With r2SCAN+rVV10 shifted to the HSE06 gap, we obtain for K2ZnGeBr6 (R3) an index of refraction at 589 nm for light polarized perpendicular to the c-axis of 1.95 and a refractive index at 589 nm for light polarized along c of 1.87.

Calculations on Ba2CuF6 (C2/m) with r²SCAN yield a m_e* (DOS) of 17 mₑ, an effective density of states in the conduction band at 300 K of 1.8e+21 per cm³, an energy difference from the first conduction band to the next with the same spin of 4.15 eV, a hole effective mass of 12 mₑ, a m*_DOS,h of 15 mₑ and an effective DOS N_v (T = 300 K) of 1.4e+21 per cm³.

Calculations on BaYAu2 (P4/mmm) with HSE12s+SOC yield a calculated E_g of 0.00 eV.

Calculations on the point defect Mg_Al× (site 1 of 4) in Mg3LaAl8 (P3, trigonal) (36-atom cell, from the pure elements) with r2SCAN+SOC yield an E_form of 0.26 eV.

Calculations on a vanadium antisite on the La site in t-LaVO4 with HSE06 yield an E(+1/+2) - E_VBM of 1.16 eV, an E_CBM - E(+1/+2) of 3.43 eV, an E(0/+1) - E_VBM of 2.40 eV, an E_CBM - E(0/+1) of 2.18 eV, an E(-1/0) - E_VBM of 3.34 eV and an E_CBM - E(-1/0) of 1.25 eV.

With r²SCAN, we obtain for YCo4Al (P-6m2, hexagonal) an average Bader charge of Y of 1.64 e, an average Bader charge of Co of -0.78 e and an average Bader charge of Al of 1.47 e.

Calculations on ordered Zr0.5Ti0.5CuSi2 (P4mm, tetragonal) with PBEsol yield a volume of 14.2 Å3/atom.

With HSE06, we obtain for AgCuBi2S2Te2 (C2, monoclinic) an electron effective mass m* of 0.46 mₑ.

With r²SCAN, we obtain for Ag2VPO6 (C2/m) (remark: doubtful) a direction-averaged hole mass m_h (harmonic mean) of 4.019 mₑ.

With r²SCAN, we obtain for Zr2Ni2Zn (Immm) a Zr 4d projected DOS at the Fermi level (states/eV per Zr atom) of 1.14, a Ni 3d projected DOS at the Fermi level (states/eV per Ni atom) of 0.59 and a Zn 3d projected DOS at the Fermi level (states/eV per Zn atom) of 0.014.

With SG4, we obtain for gamma TiAl a volume of 15.8 Å3/atom.

Calculations on Li8Sb2Po (Immm, orthorhombic) with r²SCAN yield an EFG tensor eigenvalue V_zz for Sb of -4.31 ×10²¹ V/m², a η_Q(Sb) of 0.83, a magnitude of the Sb quadrupole coupling constant of 56.5 MHz, a highest-frequency Sb NQR line of 15.4 MHz, an EFG tensor eigenvalue V_zz for Po of -14.8 ×10²¹ V/m² and a η_Q(Po) of 0.85.

With r²SCAN, we obtain for Bi3ZrNbO9 (P2_1, monoclinic) an electron effective mass m* of 0.72 mₑ.

With r²SCAN, we obtain for elpasolite K2NaInF6 a modulus of elasticity in shear of 25.6 GPa, an E of 64.9 GPa, a Poisson's ratio σ of 0.27, a calculated density of 3.52 g/cm3, a bulk modulus under hydrostatic loading of 46.4 GPa and an elastic anisotropy (universal index) of 0.60.

Calculations on FeGe(OH)6 (P1, triclinic) with B3LYP yield a bulk modulus of 73 GPa. In the lab, FeGe(OH)6 (tetragonal stottite, P42/n) shows a bulk modulus of 78.4 GPa (single crystal, 300 K, high-pressure single-crystal X-ray diffraction).

Calculations on Y2MgSnC (P4/mmm, tetragonal) with r²SCAN yield a modulus of elasticity in shear of 70.2 GPa, an E of 165 GPa, a Poisson's ratio σ of 0.17, a calculated density of 5.16 g/cm3, a bulk modulus under hydrostatic loading of 84.4 GPa and an elastic anisotropy (universal index) of 0.07.

Calculations on holes in RhSi (P2_1/c, monoclinic) with HSE06+SOC yield a 300 K Seebeck coefficient when doped to 1e+18 carriers per cubic centimeter of -4 μV/K, a 300 K Seebeck coefficient when doped to 1e+19 carriers per cubic centimeter of -4 μV/K, a 300 K Seebeck coefficient when doped to 1e+20 carriers per cubic centimeter of 1 μV/K and a 300 K Seebeck coefficient when doped to 1e+21 carriers per cubic centimeter of 19 μV/K.

With PBEsol+DMFT, we obtain for Ba2RuFeO6 (Fm-3m, cubic) (-0.75% uniaxial strain along [111]) a calculated E_g of 0.94 eV.

Calculations on BiNbO4 (Cmc2_1, orthorhombic) with HSE06 yield a calculated minimum direct energy gap of 3.92 eV, a calculated band gap with SOC of 3.44 eV and a calculated minimum vertical band gap in the presence of SOC of 3.90 eV. In the lab, BiNbO4 (phase not stated) shows a band gap of 3.5 eV. In the lab, BiNbO4 (P-1) shows an optical gap of 3.36 eV (at an unstated temperature, by diffuse reflectance, on a polycrystal).

Calculations on the (201) surface of HfTi3N4 (Cmmm) with r²SCAN (remark: on (201), N next to Hf, H to N) yield a NH3 dissociated-state energy with the fragments next to each other (r2SCAN meta-GGA) of -0.50 eV.

Calculations on Tl2PbZrSe4 (C2/c, monoclinic) with r2SCAN+rVV10 yield a formation energy from the elements of -0.96 eV per atom.

Calculations on ordered Cs1.5K0.5CuAs (Pm, monoclinic) with r2SCAN+rVV10 yield a 5p-projected electron count per Cs site in the occupied bands of 5.9, an occupied Cs 5p band center relative to the valence band maximum of -9.94 eV, a 3p-projected electron count per K site in the occupied bands of 6.0, an occupied K 3p band center relative to the valence band maximum of -15.37 eV, a 3d-projected electron count per Cu site in the occupied bands of 9.8 and an occupied Cu 3d band center relative to the valence band maximum of -2.11 eV.

Calculations on ScTiCo4 (F-43m, cubic) with r²SCAN yield a calculated density of 7.331 g/cm3, a ⟨d_NN⟩ of 2.495 angstrom, a unit-cell edge length a of 6.677 angstrom and an average of the 6 shortest interatomic distances from the Co site of 2.361 angstrom.

With r2SCAN shifted to the HSE06 gap+SOC, we obtain for LiPbF3 (R3c, rhombohedral) a refractive index n (λ → ∞) of 1.82, an ion-clamped dielectric constant of 3.30, a n(589 nm) of 1.85, a Δn (long-wavelength limit) of 0.003, a Δn at 589 nm of 0.004 and a V-number of 32.